FeMgPt2 in No. 123 by r2SCAN with spin–orbit coupling -> magnetocrystalline anisotropy constant -2.64 MJ/m³
BiRb2Se4Tb in No. 10 by r2SCAN+rVV10 -> hole effective mass along the a axis 0.36 m_e, hole effective mass along the b axis 2.1 m_e, effective mass of holes along c* 5.2 m_e
Ni3O8Zn2 in No. 12 by r2SCAN+U with spin–orbit coupling (remark: The undoped crystal's own electrons and holes change the coefficient by 10 μV/K or more up to 10¹⁹ per cm³ at 900 K, and the second set's often at heavier doping and lower temperature too. Those values hang on the gap, and on giving electrons and holes the same relaxation time. HSE06 gives these bands a gap of 2.32 eV) -> thermopower of the undoped material at 600 K assuming DOS-proportional scattering -321 uV/K, thermopower of the undoped material at 900 K assuming DOS-proportional scattering -132 uV/K
LaCo2Si in Cmcm by DFT (r2SCAN) -> electric field gradient V_zz at La 3.58 ×10²¹ V/m², asymmetry parameter of the electric field gradient at La 0.93, La quadrupolar coupling constant C_Q (absolute value) 17.8 MHz, position of the highest-frequency peak in the lanthanum NQR spectrum 3.47 MHz, electric field gradient V_zz at Si 0.66 ×10²¹ V/m², asymmetry parameter of the electric field gradient at Si 0.11
Br4Gd3O4U in No. 38 by r2SCAN+rVV10 -> magnetic moment 0.00 μ_B/atom
Cu8NiPt in No. 83, +1.6% biaxial strain in the (001) plane by PET-MAD-S 1.6 (machine-learned potential) -> lowest optical phonon frequency at Γ (imaginary shown as negative) 104.5 cm^-1
a-Ge17Si33S50 by r2SCAN+rVV10 (remark: a learned potential made the glass; this method failed its lab check; its conductivities tend to be low) -> thermal conductivity (Allen-Feldman, 100 K) 0.188 W/m-K, thermal conductivity (Allen-Feldman, 150 K) 0.217 W/m-K, thermal conductivity (Allen-Feldman, 200 K) 0.233 W/m-K, thermal conductivity (Allen-Feldman, 250 K) 0.243 W/m-K, thermal conductivity (Allen-Feldman, 400 K) 0.257 W/m-K, thermal conductivity (Allen-Feldman, 500 K) 0.260 W/m-K
Ca3O7Zr2 in No. 63 by DFT (r2SCAN) -> mass per unit volume 4.20 g cm⁻³, decomposition energy ΔE_d (compound minus competing phases) 61 meV per atom, atomisation energy per atom 6.60 eV per atom
D022 tantalum trialuminide, free holes by HSE06 with spin–orbit coupling -> thermopower at 600 K for a doping level of 1e+18 cm⁻³ -6 uV/K, thermopower at 600 K for a doping level of 1e+19 cm⁻³ -6 uV/K, thermopower at 600 K for a doping level of 1e+20 cm⁻³ -1 uV/K, thermopower at 600 K for a doping level of 1e+21 cm⁻³ 47 uV/K
HgLiO4P in No. 82 by r2SCAN shifted to the HSE06 gap -> RI at 589 nm (polarization ⊥ c) 1.77, refractive index at 589 nm for light polarized along c 1.74
AgP2Y in No. 129 by DFT (r2SCAN) -> absorptive part ε_2 of the interband dielectric function averaged from 800 to 2500 nm 14
MgSnTb in No. 139, (101) surface plane, terminated by a half-occupied layer of Mg, with Tb beneath by DFT (r2SCAN) -> vertical relaxation of surface magnesium (negative towards the centre of the slab) -0.04 Å
ZrTi2Co9 in R-3m by DFT (r2SCAN) -> m(Zr) -0.40 μ_B, m(Ti) -0.85 μ_B
SnNb2O6 in C2/c by DD-RSH-CAM with spin-orbit coupling -> calculated bandgap energy 2.82 eV [lab value: optical gap = 2.33 eV (roughly, with about 2.45 eV in most powders from a flux, at an unstated temperature, by diffuse reflectance)]
AgAl3Sc3Si2 in No. 189 by DFT (r2SCAN) -> ρλ along the worst axis 35.1 ×10⁻¹⁶ Ω m²
Au(111)/Na2O(111) Schottky contact, lattice match 2 by r2SCAN+rVV10 with HSE06 band edges (remark: this method failed a lab check: a barrier's change between two metals on one substrate) -> n-type barrier height 2.63 eV, p-type barrier height 0.967 eV
Ti2FePdSb2 in I-42d by DFT (r2SCAN) (remark: may be too low, without LO-TO splitting) -> phonon cutoff frequency 309 cm^-1
Ca5N6Si2 in No. 15 by DFT (r2SCAN) -> optical permittivity ε_opt 4.81, ε_0 − ε_∞ 16.5, index of refraction (n) 2.19, birefringence Δn 0.045, R (below E_g) 0.140, α_e 24.6 Å³ per formula unit
Br4CuKTl in No. 2 by r2SCAN+U+rVV10 -> Weiss constant θ -119 K
CuGa2O4 (copper(II) gallate) in No. 141 by DFT (r2SCAN) -> in-plane (ab) hole effective mass 1.6 m_e, c-axis hole effective mass 28 m_e
AuGaHf4N2 in No. 187 by DFT (r2SCAN) -> average volume per atom 15.6 Å^3/atom
As2BaSr in No. 189, (11-20) surface plane by DFT (r2SCAN) (remark: may be polar) -> specific surface energy 0.73 J/m²
Cu3Se3TaTe in No. 160 by PET-OMAD-S+D3(BJ) (machine-learned potential) -> G_Hill 25.35 GPa, VRH-averaged elastic modulus E 63.70 GPa, elastic stiffness constant C11 68.76 GPa, elastic stiffness constant C12 22.35 GPa, elastic stiffness constant C13 32.79 GPa, elastic stiffness constant C33 84.19 GPa
SrAcFe3O7 in P21 by r2SCAN+U -> G 37 GPa, Young's modulus (Y) 99 GPa
NdPd3Se4 in Pm-3n, (211) surface by DFT (r2SCAN) -> work function φ 4.90 eV
AsO56Se7Te16 in No. 8 by HSE06+D3 -> mass per unit volume 4.95 g cm⁻³, decomposition energy ΔE_d (compound minus competing phases) 46 meV per atom
Ag2Au2Zn7 in C2/m by DFT (r2SCAN) -> imaginary dielectric function ε_2 (interband only) at 3 eV 9.5, imaginary dielectric function ε_2 (interband only) at 5 eV 3.3
CrNiTi2 in No. 225 by DFT (r2SCAN) -> number of 3d electrons per titanium atom in filled states 2.9, occupied Ti 3d band centre relative to E_F -1.80 eV, number of 3d electrons per chromium atom in filled states 5.5, occupied Cr 3d band centre relative to E_F -1.06 eV, number of 3d electrons per nickel atom in filled states 8.7, occupied Ni 3d band centre relative to E_F -2.72 eV
La3NpO8Rb3 in No. 166 by DFT (r2SCAN) -> ΔE_hull 28 meV per atom, atomisation energy per atom 5.71 eV per atom, mass per unit volume 5.56 g cm⁻³, spin-orbit-corrected formation energy per atom -2.973 eV per atom
C6H3OP in No. 62 by r2SCAN+rVV10 -> number of 2p electrons per carbon atom in filled states 3.0, DOS-weighted average of E − E_VBM over occupied C 2p states -2.67 eV, number of 1s electrons per hydrogen atom in filled states 0.7, DOS-weighted average of E − E_VBM over occupied H 1s states -6.95 eV, number of 3p electrons per phosphorus atom in filled states 1.8, DOS-weighted average of E − E_VBM over occupied P 3p states -6.46 eV
Al2BiO6Ti in No. 146, neutral oxygen monovacancy (site 2 of 2), 40-atom cell, from the pure elements by DFT (PBEsol) -> E_form 5.34 eV
Rb2SnTe4Zn in No. 121 by hybrid DFT (HSE06) -> calculated bandgap energy 1.44 eV